Sr2Ca3Ga2 intermetallic (C2/m, No. 12) by DFT (r2SCAN) → C46 -1.2 GPa
magnesium tantalum niobium nitride Mg4Ta3NbN8 (R-3m, No. 166) by DFT (r2SCAN) → energy width ΔE of the hyperbolic window 0.94 eV, average interband contribution to Im(ε) in the 800–2500 nm range 0.65
Li3AmO4 (I4/mmm) by DFT (r2SCAN) → volume 10.1 Å³ per atom
Sr7CaIr2O12 (R32) by DFT (r2SCAN) → pressure derivative of the band gap -10.2 meV/GPa, calculated band gap volume deformation potential 1.11 eV, calculated direct-gap volume deformation potential aV 0.83 eV, normalized volume derivative of the magnetic moment, (V/M)(dM/dV) 0.07, K 109 GPa
cubic K2LiAlF6 (Fm-3m), holes by r²SCAN + spin-orbit coupling → thermoelectric power (TEP) at room temperature with doping of 1e+18 per cubic centimetre 816 uV/K, thermoelectric power (TEP) at room temperature with doping of 1e+19 per cubic centimetre 618 uV/K, thermoelectric power (TEP) at room temperature with doping of 1e+20 per cubic centimetre 420 uV/K, thermoelectric power (TEP) at room temperature with doping of 1e+21 per cubic centimetre 224 uV/K
CdS(100) [F-43m] on top of CaS(100) [Fm-3m], coincidence cell 2 by r²SCAN+rVV10 → work of separation 0.843 J m⁻², shortest interfacial contact distance 2.67 angstrom, potential step due to the interface dipole 0.796 eV
SrPd2SnSb (P4/nmm) by DFT (r2SCAN) → DOS at EF 0.46 per eV per atom
Mn (elemental manganese) (P4_132, No. 213) by DFT (r2SCAN) → theoretical density 6.39 g cm⁻³, decomposition energy ΔEd (compound minus competing phases) 21 meV per atom, cohesive energy (E_coh) 3.21 eV atom⁻¹, density of states at the Fermi level 0.33 per eV per atom; vs experiment: density = 7.29 g/cm³ (beta, 293 K); Mn (I-43m): cohesive energy = 2.94 eV per atom (sublimation energy)
La3Zn7Ga4 (C2/m) by DFT (r2SCAN) → unscreened Drude plasma energy 3.15 eV, smallest principal Drude plasma energy ħω_p 2.47 eV, lowest bulk plasmon energy 13.10 eV, −ε1/ε2 at 633 nm 0.17, total solar absorptance of an opaque surface 37 %, visible transmittance T_vis at a film thickness of 10 nm 17 %
HfOsSi (P-62m) by DFT (r2SCAN) → DOS at EF 0.40 per eV per atom
C6H8Cl2N2O2Zn (Pc), holes by r²SCAN + spin-orbit coupling (remark: The holes are so heavy that they may hop rather than move in bands, which the calculation assumes) → peak thermoelectric power factor per relaxation time at room temperature 10 ×10¹⁰ W/(m K² s), peak thermoelectric power factor per relaxation time at 600 K 8.9 ×10¹⁰ W/(m K² s), peak thermoelectric power factor per relaxation time at 900 K 7.1 ×10¹⁰ W/(m K² s)
monoclinic WNb12O33, niobium-site manganese by r²SCAN, against HSE06's band edges → EC − ED 2.74 eV, acceptor ionization energy ΔEA from the valence band edge 1.53 eV, ionization energy of the deepest defect level, measured from the nearer band edge 1.53 eV, defect emission peak energy 0.99 eV, classical carrier capture barrier ΔEb 0.27 eV
FeCu4Ge2S7 (C2, No. 5), inner-shell 3d5/2 electrons of Ge atoms by hybrid DFT (HSE06) → electron binding energy with the valence band edge Ev taken as zero 30.02 eV
ordered Sn0.125Ge0.125Si0.75 (Pm, No. 6) by DFT (PBEsol) → lowest zone-center optical phonon frequency (negative if imaginary) 43.41 1/cm
Pb2TiO(SeO3)2ClF (P21) by DFT (r2SCAN) → volume 16.1 Å³ per atom; vs experiment: volume = 15.90 Å³/atom (293 K, diffraction)
La2ZnRhO6 (R-3) by DFT (r2SCAN) → theoretical density 7.29 g cm⁻³
CaPdAg3 intermetallic (P2_1/m, No. 11) by DFT (r2SCAN) → ρλ product along the least favorable axis 16.1 ×10⁻¹⁶ Ω m²
Pd4La2SbAs3 (P-4m2, No. 115) by DFT (r2SCAN) → DOS at EF 0.45 per eV per atom
rhombohedral C3S (R3m, No. 160), for T = 300 K by DFT (r2SCAN) → median mean free path Λ of thermal energy carriers 12 nm, median vg (heat carriers) 3.7 km/s, thermal-conductivity-weighted median phonon lifetime 3.2 ps
iron chloride Fe3Cl8 (C2/m, No. 12) by r²SCAN+U+rVV10 → occupation n_3d per Fe atom 6.0, occupied Fe 3d band centre relative to the VBM -4.92 eV, occupation n_3p per Cl atom 5.5, occupied Cl 3p band centre relative to the VBM -2.11 eV
Np2Ir3Zn (R-3m) by DFT (r2SCAN) → energy width ΔE of the hyperbolic window 0.00 eV, average interband contribution to Im(ε) in the 800–2500 nm range 51
calcium neptunium sulfide Ca2NpS4 (Pbam, No. 55) by r²SCAN shifted to the HSE06 gap → static refractive index n(0) 2.28, optical dielectric constant 5.18, refractive index at 589 nm 2.40, zero-frequency electronic birefringence Δn(0) 0.074, optical anisotropy Δn (589 nm) 0.112, lowest photon energy with direct absorption coefficient α_dir ≥ 1 μm⁻¹ 2.61 eV
SrAg2MgF6 (P21/c) by DFT (r2SCAN) → Vzz at the Mg nucleus -0.47 ×10²¹ V/m², ηQ(Mg) 0.90, magnitude of the Mg quadrupole coupling constant 2.26 MHz, highest ν_NQR(Mg) 0.608 MHz
Cu2SrSiSe4 (I222, No. 23) by evGW@r²SCAN → threshold energy for strong absorption (10 per micrometer) 3.095 eV, reflectance at 589 nm 21.81 %, refractive index at 589 nm 2.752, imaginary refractive index (589 nm) 0.032, refractive index at 193 nm 2.522, imaginary refractive index (193 nm) 1.766
RhZn intermetallic, film with its surfaces parallel to the (110) planes, ~10 Å thick, outermost Rh replaced by Ag by DFT (PBEsol) → electronic density of states near the Fermi level (within about 0.2 eV) 0.437 states/eV per atom
K2VBr5 (C2) by hybrid DFT (HSE06) → calculated smallest direct band-gap energy Eg,dir 3.17 eV
ordered Sr0.25Ca0.75Se (Cmmm, No. 65) by r²SCAN+rVV10 → distance to the convex hull 12 meV per atom, cohesive energy (E_coh) 4.76 eV atom⁻¹, theoretical density 4.04 g cm⁻³
silver zinc indium telluride AgZnInTe3 (Cm, No. 8), tellurium-site fluorine, 2a (0.49, 0, 0.25) by r²SCAN+rVV10 with HSE06 band edges → zero-phonon line energy E_ZPL for capture of an electron by the defect with charge 0 0.73 eV, lattice relaxation energy for electron capture by the 0 charge state 0.91 eV, mean energy of the phonons coupled to electron capture by a center of charge 0 18 meV, classical energy barrier to non-radiative electron capture by the defect in charge state 0 0.01 eV
Ga2BaLi2O2N2 (P4_2/m, No. 84), temperature: 300, mass of: Li, mass: 23.0 by Boltzmann equation in the hybrid HSE06, with Li's mass set to 23 → ⟨κl⟩ (300 K, BTE, HSE06, one element assigned a different mass) 4.25 W/(m·K), lattice thermal conductivity along the most conductive direction at room temperature from the Boltzmann transport equation (HSE06, atomic mass of one element changed) 7.03 W/(m·K), phonon thermal conductivity κph in the lowest-κ direction at room temperature, from the Boltzmann equation with the HSE06 hybrid functional and a modified mass for one element 2.87 W/(m·K), HSE06 BTE anisotropy factor of κ_lat (max/min over directions) at room temperature with the mass of one atomic species changed 2.45, directionally averaged lattice thermal conductivity of the isotopically pure crystal at room temperature from the Boltzmann transport equation using HSE06, with an altered atomic mass for one element 4.36 W/(m·K), mean relative phonon linewidth at room temperature (BTE, HSE06, one element's mass changed) 2.00 %
lithium indium hafnium bromide LiInHfBr6 (P-31c, No. 163) by r²SCAN+rVV10 → ηQ(Hf) 0.00, magnitude of the Hf quadrupole coupling constant 98.9 MHz, highest ν_NQR(Hf) 21.2 MHz, Vzz at the Br nucleus 15.0 ×10²¹ V/m², ηQ(Br) 0.40, magnitude of the Br quadrupole coupling constant 112 MHz
hafnium vanadium antimonide Hf6VSb2 (P-62m, No. 189) by DFT (r2SCAN) → normalized volume derivative of the magnetic moment, (V/M)(dM/dV) 7.90, K 115 GPa
NiPt3As8 (R-3) by DFT (r2SCAN) → theoretical density 9.790 g cm⁻³, mean NN distance 2.432 angstrom, length of lattice vector a 8.420 angstrom, c 10.30 angstrom, average distance from Pt to its 6 nearest neighbors 2.504 angstrom, average distance from Ni to its 6 nearest neighbors 2.421 angstrom